Simulation summary

formula; space group; system; functional; remark; result; experiment
CuSe6Cl2; P-1; -; r2SCAN+rVV10; -; "largest atomic moment 0.43 μB; magnetisation 0.00 T; lead of parallel spins over the best other order -10 meV per magnetic atom"; -
intermetallic SrMg4Ga; Cmcm; -; DFT (r2SCAN); -; volume 25.1 Å³/atom; -
Sr3NSb; Pm-3m; in the unit cell of Ca3NSb; DFT-PBEsol; without LO-TO splitting; highest zone-center phonon frequency 332 cm-1; -
intermetallic CoZn2Ga2; Pn-3m; -; DFT (r2SCAN); -; "shear modulus 45 GPa; Young's modulus 117 GPa"; -
bismuth uranium tantalum oxide (BiUTaO6); Pc; -; DFT (r2SCAN); -; formation energy -2.78 eV/atom; -
O3-NaTiO2; -; -; hybrid DFT (HSE06); -; calculated band gap 1.54 eV; -
intermetallic HfV2; I41/amd; -; DFT (r2SCAN); -; volume 16.8 Å³/atom; HfV2 (Fd-3m): volume = 16.97 Å³/atom (diffraction)
BaVO3F; Pnma; -; DFT (r2SCAN); -; formation energy -3.14 eV/atom; -
vanadium iridium silicide (VIrSi); Pnma; -; DFT (r2SCAN); -; volume 14.0 Å³/atom; -
potassium tungsten oxide (KW2O6); Fm-3m; -; DFT (r2SCAN); -; volume 12.8 Å³/atom; -
lanthanum iridium silicide (LaIrSi2); Cmcm; -; r2SCAN+rVV10; -; net magnetic moment 0.00 μB/atom; -
Gd2SnI2; P-3m1; -; r2SCAN+rVV10; -; "density 6.34 g/cm³; energy above competing phases -19 meV/atom; cohesive energy 4.27 eV/atom"; -
Ru; -; (0001) slab, thickness ~9 Å, Pd replacing the outermost Ru atoms; DFT-PBE; -; "mean distance to the nearest neighbour 2.637 Å; height between the outermost atoms 6.559 Å; distance from a replaced site to the nearest atom of the rest of the film 2.764 Å"; -
cesium potassium selenide (CsK3Se); Pm-3m; -; DFT-PBE; -; "density 1.85 g/cm³; energy above competing phases 128 meV/atom; cohesive energy 1.73 eV/atom; states at Fermi level 0.34 per eV per atom"; -
sodium yttrium sulfide (NaYS2); R-3m; at a pressure of 2 GPa; DFT-PBEsol; -; change in volume -3.772 %; -
intermetallic LuPd; P4/nmm; -; DFT (r2SCAN); -; "density 10.84 g/cm³; cohesive energy 4.98 eV/atom; states at Fermi level 0.622 per eV per atom"; -
spinel Li2MoO4; -; -; DFT (r2SCAN); -; bulk modulus 73 GPa; -
hafnium scandium nitride (HfScN2); P4/mmm; -; DFT-PBEsol; -; "density of states within about 0.4 eV of the Fermi level 0.201 states/eV per atom; shear modulus (Hill average) 190.4 GPa; Young's modulus (Hill average) 458.2 GPa; highest zone-centre vibration of the computed cell 523.5 cm⁻¹; energy of mixing from HfN and ScN in the Fm-3m structure -85.92 meV/atom; Poisson's ratio (Hill average) 0.203"; -
potassium scandium tin oxide (KScSn2O6); Amm2; at a pressure of 4 GPa; DFT (r2SCAN); -; calculated smallest direct gap 3.318 eV; -
hexagonal diamond Si; -; shear strain of +2.25% between the [1-100] and [11-20] directions; DFT-PBEsol; -; lowest optical phonon at the zone centre (negative if imaginary) 93.63 cm⁻¹; -
intermetallic ZrAgSn; P63mc; -; DFT-PBEsol; -; "density 8.75 g/cm³; states at Fermi level 0.38 per eV per atom"; -
rhombohedral Sb2Te3; -; -; rev-vdW-DF2; -; "density 6.35 g/cm³; energy above competing phases -30 meV/atom; states at Fermi level 0.00 per eV per atom"; density = 6.29 g/cm³ (solid at its melting point)
B1 SrS; -; -; GLLB-SC; -; hole mass (harmonic mean over directions) 0.643 m_e; -
magnesium uranium nitride (Mg2U2N5); Cmmm; -; DFT-PBE; -; "largest atomic moment 0.40 μB; magnetisation 0.08 T; size of the spin polarisation at Fermi level 100 %; lead of parallel spins over the best other order 1 meV per magnetic atom"; -
rock-salt PbSe; Fm-3m; -1% uniaxial strain along [001]; GW (G0W0 from PBE); -; calculated band gap 0.57 eV; unstrained PbSe (Fm-3m): band gap = 0.28 eV (300 K, direct)
FeB-type TiB; -; -; DFT-PBEsol; -; density of states within about 0.2 eV of the Fermi level 0.497 states/eV per atom; -
hexagonal Na3Sb; P63/mmc; -; DFT (LDA); -; calculated smallest direct gap 0.508 eV; band gap = 1.1 eV (α)
intermetallic LiCa2Ga; Fm-3m; -; DFT (r2SCAN); -; volume 26.1 Å³/atom; -
NaTlSb2S4; C2; -; r2SCAN+rVV10; -; formation energy -0.57 eV/atom; -
manganese iron titanium oxide (Mn2FeTiO6); P1; -; r2SCAN+U; -; calculated least direct gap 0.58 eV; -
strontium zinc arsenide (SrZn2As2); P-3m1; -; DFT (LDA); -; volume 21.0 Å³/atom; -
Mn2RhZn; I4/mmm; -; DFT (r2SCAN); -; net magnetic moment 0.00 μB/atom; -